Simulation summary

In₄P₃As (space group P4̄m2, No. 115) by PET-OMAD-S (machine-learned potential) → lowest optical phonon frequency at Γ (imaginary shown as negative) 51.66 cm⁻¹, directionally averaged linear coefficient of thermal expansion (CTE) at room temperature 4.540 ×10⁻⁶ K⁻¹, thermodynamic Grüneisen parameter γ_th at room temperature 0.583, heat capacity at constant pressure (300 K) 183.84 J/(mol K), 298.15 K entropy 270.88 J/(mol K)
Cu₃Ni (space group P6̄m2, No. 187) by DFT (PBEsol) → lowest optical phonon frequency at Γ (imaginary shown as negative) 80.82 cm⁻¹, directionally averaged linear coefficient of thermal expansion (CTE) at room temperature 13.10 ×10⁻⁶ K⁻¹, linear thermal expansion coefficient perpendicular to the c axis at room temperature 12.52 ×10⁻⁶ K⁻¹, CTE ∥ c at room temperature 14.26 ×10⁻⁶ K⁻¹, thermodynamic Grüneisen parameter γ_th at room temperature 2.003, heat capacity at constant pressure (300 K) 96.76 J/(mol K)
stishovite (SiO2) (space group P42/mnm), at 16 GPa by PET-OMAD-S (machine-learned potential) → lowest optical phonon frequency at Γ (imaginary shown as negative) 187.5 cm⁻¹, directionally averaged linear coefficient of thermal expansion (CTE) at room temperature 3.063 ×10⁻⁶ K⁻¹, linear thermal expansion coefficient perpendicular to the c axis at room temperature 3.912 ×10⁻⁶ K⁻¹, CTE ∥ c at room temperature 1.366 ×10⁻⁶ K⁻¹, thermodynamic Grüneisen parameter γ_th at room temperature 1.103, heat capacity at constant pressure (300 K) 40.17 J/(mol K); vs experimental value: SiO2 (stishovite, P42/mnm) at ambient pressure: linear thermal expansion coefficient = 8 10⁻⁶/K (along a, 291 to 773 K), linear thermal expansion coefficient = 7.8 10⁻⁶/K (along a, 300 K), linear thermal expansion coefficient = 4.1 10⁻⁶/K (along c, 298 to 673 K), Grüneisen parameter = 1.35 (298 K), heat capacity = 42.2 J/(mol K) (298 K, assessed from experimental data)
pyrite-type ruthenium disulphide (RuS2) by PET-OMAD-S (machine-learned potential) → lowest optical phonon frequency at Γ (imaginary shown as negative) 172.6 cm⁻¹, directionally averaged linear coefficient of thermal expansion (CTE) at room temperature 6.704 ×10⁻⁶ K⁻¹, thermodynamic Grüneisen parameter γ_th at room temperature 1.468, heat capacity at constant pressure (300 K) 63.18 J/(mol K), 298.15 K entropy 58.02 J/(mol K); vs experimental value: heat capacity = 62.2 J/(mol K) (pyrite type, 298 K), standard entropy = 54.4 J/(mol K) (pyrite type, 298 K)
calcium nitride chloride (Ca₂NCl) (space group R3̄m, No. 166) by PET-OMAD-S (machine-learned potential) → lowest optical phonon frequency at Γ (imaginary shown as negative) 132.8 cm⁻¹, directionally averaged linear coefficient of thermal expansion (CTE) at room temperature 16.21 ×10⁻⁶ K⁻¹, linear thermal expansion coefficient perpendicular to the c axis at room temperature 16.23 ×10⁻⁶ K⁻¹, CTE ∥ c at room temperature 16.15 ×10⁻⁶ K⁻¹, thermodynamic Grüneisen parameter γ_th at room temperature 1.498, heat capacity at constant pressure (300 K) 90.72 J/(mol K)
hexagonal-diamond germanium (Ge) by PET-OMAD-S (machine-learned potential) → lowest optical phonon frequency at Γ (imaginary shown as negative) 59.31 cm⁻¹, directionally averaged linear coefficient of thermal expansion (CTE) at room temperature 12.85 ×10⁻⁶ K⁻¹, linear thermal expansion coefficient perpendicular to the c axis at room temperature 16.43 ×10⁻⁶ K⁻¹, CTE ∥ c at room temperature 5.710 ×10⁻⁶ K⁻¹, thermodynamic Grüneisen parameter γ_th at room temperature 1.377, heat capacity at constant pressure (300 K) 23.57 J/(mol K); vs experimental value: Ge (Fd-3m): linear thermal expansion coefficient = 5.7 10⁻⁶/K (300 K), linear thermal expansion coefficient = 5.8 10⁻⁶/K (p-type); Ge (diamond cubic, Fd-3m): linear thermal expansion coefficient = 5.7 10⁻⁶/K (298 K); Ge (diamond, Fd-3m): Grüneisen parameter = 0.77, heat capacity = 23.4 J/(mol K) (298 K)
chalcopyrite lithium gallium ditelluride (LiGaTe2), pressure: 0.5 GPa by DFT (PBEsol) → lowest optical phonon frequency at Γ (imaginary shown as negative) 40.13 cm⁻¹, directionally averaged linear coefficient of thermal expansion (CTE) at room temperature 8.246 ×10⁻⁶ K⁻¹, thermodynamic Grüneisen parameter γ_th at room temperature 0.585, heat capacity at constant pressure (300 K) 93.04 J/(mol K), 298.15 K entropy 153.08 J/(mol K); vs experimental value: LiGaTe2 (chalcopyrite, I-42d) at ambient pressure: linear thermal expansion coefficient = 9.8 10⁻⁶/K (303 to 563 K, variable-temperature powder XRD)
wurtzite magnesium telluride (MgTe) by PET-OMAD-S (machine-learned potential) → lowest optical phonon frequency at Γ (imaginary shown as negative) 35.44 cm⁻¹, directionally averaged linear coefficient of thermal expansion (CTE) at room temperature 1.058 ×10⁻⁶ K⁻¹, linear thermal expansion coefficient perpendicular to the c axis at room temperature 0.928 ×10⁻⁶ K⁻¹, CTE ∥ c at room temperature 1.317 ×10⁻⁶ K⁻¹, thermodynamic Grüneisen parameter γ_th at room temperature 0.098, heat capacity at constant pressure (300 K) 47.00 J/(mol K)